Within r²SCAN, CsZn4P3 (P4/mmm, No. 123) (ε_[001] = -1.2%, uniaxial) is found to have a unit-cell edge length a of 4.066 Å, a length of lattice vector c of 10.30 Å, a volumetric mass density of 4.754 g/cm^3, a nearest-neighbor distance averaged over all atoms of 2.577 Å, a shortest bond length from Zn to its first coordination sphere of 2.393 Å and a distance from Zn to its farthest first-shell neighbor of 2.561 Å. As measured, unstrained CsZn4P3 (P4/mmm) has a = 4.085, c = 10.333 Å (200 K, diffraction).